Calculated properties

hcp Co (space group P63/mmc) by PBEsol, Reuss's bound at 300 K, on the crystal relaxed again in that -> bulk modulus B 233 GPa; vs experimental value: bulk modulus 191 GPa
orthorhombic perovskite AlScO₃ by AM05 -> bulk modulus B 216 GPa; vs experimental value: bulk modulus 218 GPa (GdFeO3-type perovskite, isothermal, from high-pressure compression)